Calculated properties

At the r²SCAN level, Cu2LaAsN (Cmcm) shows a La 5d partial density of states at the Fermi level per eV per La atom of 0.079, a La 4f partial density of states at the Fermi level per eV per La atom of 0.075, a Cu 3d partial density of states at the Fermi level per eV per Cu atom of 0.23, an As 4s partial density of states at the Fermi level per eV per As atom of 0.025, an As 4p partial density of states at the Fermi level per eV per As atom of 0.56 and a N 2p partial density of states at the Fermi level per eV per N atom of 0.26. According to r²SCAN with spin–orbit coupling, holes in BiInWO6 (P-31c) has a maximum power factor divided by relaxation time at 300 K of 5.5 ×10¹⁰ W/(m K² s), a maximum power factor divided by relaxation time at 600 K of 14 ×10¹⁰ W/(m K² s) and a maximum power factor divided by relaxation time at 900 K of 22 ×10¹⁰ W/(m K² s). According to r²SCAN, ZnNi6Y12 (Im-3) has a formation energy from the elements of -0.27 eV/atom. According to r²SCAN+rVV10, AlAgK2As2 (Ibam) has an effective hole mass along the crystallographic c axis of 0.26 m₀, an effective hole mass parallel to a of 0.46 m₀ and a hole mass along the b-axis of 47 m₀. According to Stillinger-Weber (force field), ordered Cd0.6Hg0.4S0.6Te0.4 (I-4m2) (under uniaxial strain of -1.2% in the [001] direction) has an E_strain of 0.631 meV atom⁻¹ and a uniaxial stress (tension positive) of -0.595 GPa. According to PBEsol+DMFT, Co4Ni (Immm) has a maximum PM-phase persistent d-shell moment of 0.800 μ_B, a largest instantaneous d-electron local moment of 1.619 μ_B and a mass enhancement m*/m of 2.180. At the optB86b-vdW level, Pt2Ir (Immm) shows a volume of 15.1 Å³ per atom. According to HSEsol, Zn2RuTi3 (P4/mmm) (under uniaxial strain of +3% in the [001] direction) has an electronic density of states near the Fermi level (within about 0.2 eV) of 0.245 states/eV per atom. At the r²SCAN+U+rVV10 level, Tl2CuVCl6 (P-3m1) shows a volume of 23.6 Å³ per atom. According to PBEsol on HSE06 bands with spin–orbit coupling, valence-band holes in zincblende BeS (remark: The power factor isn't converged with the carriers' mesh of wavevectors) has a DOS effective mass including valley degeneracy at 300 K of 1.4 m₀, a 300 K effective density of states of the band of 4.0 ×10¹⁹ per cm³, a calculated Seebeck coefficient S at 300 K and 1 × 10¹⁸ cm⁻³ of 490 uV/K, a PF_max (model, 300 K) of 29 μW/(cm K²), an ε_∞ of 4.80 and a static relative permittivity of 6.8. At the PET-OMat-S (machine-learned potential) level, LaTi2Ga4 (I4/mmm) shows a bulk modulus B of 82 GPa. According to r²SCAN, Fr2PdC2 (P-3m1) has a formation energy from the elements of 0.00 eV/atom. According to r²SCAN, pyrostilpnite Ag3SbS3 has a volume of 22.2 Å³ per atom. Measurements on it find a volume of 21.49 Å³/atom (diffraction). At the PBEsol ΔSCF, scaled to measurement level, delta-SrSiO3 shows an estimated energy of the first Ce³⁺ 4f–5d absorption band of 3.72 eV. At the GGA-PBEsol level, AlGaAu2Sr (I-4m2) shows an electronic density of states near the Fermi level (within about 0.2 eV) of 0.486 states/eV per atom, a Voigt–Reuss–Hill shear modulus of 24.44 GPa, an E_Hill of 66.56 GPa, an elastic stiffness c11 of 108.2 GPa, an elastic stiffness c12 of 55.34 GPa and an elastic stiffness c13 of 72.39 GPa. At the r²SCAN+rVV10 level, Cu3Au-type Pt3V shows a volume of 14.7 Å³ per atom. Measurements on it find a volume of 14.49 Å³/atom (diffraction).